Compound, Symmetry, System, Theory, Remark, Result, experiment
Tl (0001) bonded to Al-terminated γ-LiAlO2-type LiAlO₂ (101), -, -, r2SCAN+rVV10, this method failed a lab check: a work of adhesion's change between two substrates, work of separation 0.610 J/m²; work of adhesion (at most twice the metal's surface energy) 0.610 J/m²; contact angle 72.5 degrees, -
orthorhombic calcium iridate, Cmcm, -, DFT (r2SCAN), -, shear modulus 83 GPa; Young's modulus 215 GPa, -
triclinic C₃₂H₃₀O₈S₂, P1̄, -, r2SCAN+rVV10 shifted to the HSE06 gap, -, calculated onset above band gap 0.01 eV; onset of direct absorption at 10 per μm 3.26 eV; direct absorption at 589 nm 0.00 per μm; efficiency of an ideal solar cell 0.5 μm thick by direct absorption 23.4 %, -
orthorhombic ScInO₃, Imma, -, MACE-MPA-0 (machine-learned potential), -, lowest optical phonon at the zone centre (negative if imaginary) 48.34 cm⁻¹, -
trigonal SnDyCsI₆, P312, -, hybrid DFT (HSE06), 4f levels left out, calculated band gap 3.45 eV, -
tetragonal ZrMg₂Sc, P4mm, -, DFT (r2SCAN), -, reflectance (450 nm) 63 %; reflectance (550 nm) 63 %; reflectance (633 nm) 61 %; reflectance (650 nm) 62 %, -
zinc-blende BP, F-43m, -, r2SCAN+rVV10, -, volume 11.6 Å³/atom, volume 11.77 Å³/atom (diffraction)
LiBiPd2O4, P4/nmm, electrons, HSE06 + SOC, -, highest power factor over relaxation time (300 K) 5.8 ×10¹⁰ W/(m K² s); highest power factor over relaxation time (600 K) 16 ×10¹⁰ W/(m K² s); highest power factor over relaxation time (900 K) 31 ×10¹⁰ W/(m K² s), -
monoclinic AlCl₅, Cm, -, hybrid DFT (HSE06), -, calculated band gap 3.28 eV, -
monoclinic Ti₄CN, P2₁/c, -, DFT (r2SCAN), -, electron phonon coupling lambda 0.35; three lowest branches share of lambda 12 %; superconducting temperature 0.17 K; superconducting temperature anisotropic 0.20 K; superconducting temperature by McMillan's formula 0.19 K; superconducting temperature by Allen and Dynes formula 0.19 K, -
tetragonal Pb₃S, I4/mmm, -, r2SCAN+rVV10, -, formation energy -0.12 eV/atom, -
LaInF6, Fm-3m, -, DFT (r2SCAN), has imaginary modes; without LO-TO splitting, highest zone-center phonon frequency 590 cm-1, -
monoclinic HfCrSe₄, P2/m, -, r2SCAN+rVV10, -, elastic constant (C44) 11.6 GPa; elastic constant (C55) 12.9 GPa; elastic constant (C66) 32.2 GPa; elastic constant (C15) 7.1 GPa; elastic constant (C25) -4.5 GPa; elastic constant (C35) -0.3 GPa, -
Fm3̄m Au (100)/P2₁/c Ba₃P₁₄ (010) stack, -, -, r2SCAN+rVV10, -, shortest distance across 2.31 Å; interface dipole 0.669 eV, -
monoclinic PtCoSe₄, C2/m, -, r2SCAN+rVV10, -, nearest neighbours (Co–Se) 2.37 Å; nearest neighbours (Pt–Se) 2.49 Å, -
trigonal IrRuSrO₆, P312, -, DFT (PBEsol), -, lowest optical phonon at the zone centre (negative if imaginary) 109.5 cm⁻¹, -
Mn3Fe9Si4, Amm2, (113) surface, DFT (r2SCAN), -, surface energy 1.92 J/m2, -
Ce5Ta2O12, C2/m, -, r2SCAN+U shifted to the HSE06 gap, -, onset of direct absorption at 10 per μm 1.84 eV; efficiency of an ideal solar cell 0.5 μm thick by direct absorption 21.6 %, -
orthorhombic Tc₄ThGe₂, Cmmm, -, DFT (r2SCAN), -, quadrupole coupling size (Ge) 31.0 MHz; highest NQR line (Ge) 5.17 MHz, -
monoclinic C₁₀H₈I₂N₂O₂Pb, C2/c, -, r2SCAN+rVV10, -, field gradient Vzz (N) 4.38 ×10²¹ V/m²; field gradient's asymmetry (N) 0.38; quadrupole coupling size (N) 2.16 MHz; highest NQR line (N) 1.83 MHz; field gradient Vzz (Pb) 13.8 ×10²¹ V/m²; field gradient's asymmetry (Pb) 0.15, -
rhombohedral Sn₃Ag₄Te₈, R3̄m, -, r2SCAN+rVV10, -, resistivity times mean free path along worst axis 52.4 ×10⁻¹⁶ Ω m², -
Fe2Co7, P-62m, -, DFT (r2SCAN), -, formation energy 0.04 eV/atom, -
tetragonal ScGaLi₂O₄, I4̄, on the lattice of Li2GaAlO4, DFT (r2SCAN), -, lowest optical phonon at the zone centre (negative if imaginary) 214.9 cm⁻¹, -
trigonal VTiGeN, P3̄m1, -, DFT (r2SCAN), -, largest spin moment within a sphere 0.82 μB, -
tetragonal Co₂TbGe₂, I4/mmm, -, DFT (r2SCAN), 4f levels left out, calculated band gap 0.00 eV, -
amorphous 81SiO₂–19Al₂O₃ (mol%), -, -, DFT (r2SCAN), a learned potential made the glass, static dielectric constant 4.53, -
L12 Rh₃Sc, -, -, DFT (r2SCAN), "metallic, and in good metals electrons carry most of the heat", electronic thermal conductivity by Wiedemann Franz at 300 K 52 W/(m K); bulk over shear modulus 2.23; longitudinal sound speed 5.74 km/s; transverse sound speed 3.04 km/s; mean sound speed 3.40 km/s; Debye temperature 412 K; minimum lattice thermal conductivity 1.1 W/(m K), -
tetragonal NiIrBaSi₂, I4̄m2, -, vdW-DF, -, density of states within about 0.4 eV of the Fermi level 0.542 states/eV per atom, -
monoclinic MnNiS₄, C2/m, at 300 K, r2SCAN+rVV10, -, frequency below which heat is carried (50%) 92 cm-1; frequency below which heat is carried (90%) 157 cm-1, -
trigonal boron monoselenide, P3̄m1, -, r2SCAN+rVV10, -, formation energy -0.22 eV/atom, -
orthorhombic TaZrP, Pnma, -, DFT (r2SCAN), -, nearest neighbours (Ta–P) 2.54 Å; nearest neighbours (Zr–P) 2.71 Å, -
Y8As3PS3, R-3m, -, DFT (r2SCAN), -, interband ε2 (0.5 eV) 40; interband ε2 (0.75 eV) 18; interband ε2 (1 eV) 17; interband ε2 (1.25 eV) 11; interband ε2 (1.5 eV) 6.9; interband ε2 (2 eV) 3.5, -